First-principles data

[hybrid DFT (HSE06)] Cs2PoF6 [C2/m]: calculated band gap = 6.52 eV
[r2SCANh] rhombohedral CsFe(CO3)2 [No. 148]: calculated band gap = 3.05 eV
[hybrid DFT (HSE06)] tetragonal BaBiO2Cl [No. 115]: calculated band gap = 4.27 eV; vs lab value: BaBiO2Cl (Cmcm): band gap = 3.71 eV (powder, UV-vis diffuse reflectance)
[HSE06@PBE] hexagonal InTe [No. 194], -3.6% (0001) biaxial strain, out-of-plane dimension fixed: calculated band gap = 0.75 eV; vs lab value: InTe (P63/mmc): band gap = 1.8 eV (film, 2 layers, scanning tunnelling spectroscopy)
[hybrid DFT (HSE06)] orthorhombic CsHgI2Br [No. 25]: calculated band gap = 2.51 eV
[DD-r2SCANH with spin-orbit coupling] triclinic CaGa2SiO6 [No. 2]: calculated band gap = 7.06 eV
[HSE06+D3] Pd3P2S8 [P-3m1]: calculated band gap = 2.60 eV; vs lab value: optical gap = 2.2 eV (approximate value)
[hybrid DFT (HSE06)] hexagonal LiPrPtSn [No. 186] (remark: 4f levels left out): calculated band gap = 0.00 eV
[an optimally tuned hybrid with spin-orbit coupling] tetragonal BiOI [No. 129]: calculated band gap = 2.33 eV; vs lab value: band gap = 1.7 eV (tetragonal)
[hybrid DFT (HSE06)] monoclinic PtI3 [No. 15]: calculated band gap = 1.01 eV
[DFT-PBEsol] half-Heusler LiCdP [F-43m]: calculated band gap = 0.63 eV; vs lab value: band gap = 1.3 eV (half-Heusler)
[DFT (r2SCAN)] monoclinic CsCo2TaSe6 [No. 8], without spin polarization: calculated band gap = 0.50 eV
[DFT-PBE] rhombohedral InAlN2 [No. 160]: calculated band gap = 0.84 eV; vs lab value: Al0.5In0.5N (alloy, wurtzite, P63mc): optical gap = 2.56 eV (film, sputtered on sapphire, degenerate n-type 10^20-10^21 cm-3, Burstein-Moss shifted)
[hybrid DFT (HSE06)] GaBP2 [P-4m2]: calculated band gap = 1.11 eV
[DFT (r2SCAN)] Er2RhIr [P4/mmm] (remark: 4f levels left out): calculated band gap = 0.00 eV
[HSE06@PBE] scheelite-type BaWO4: calculated band gap = 6.43 eV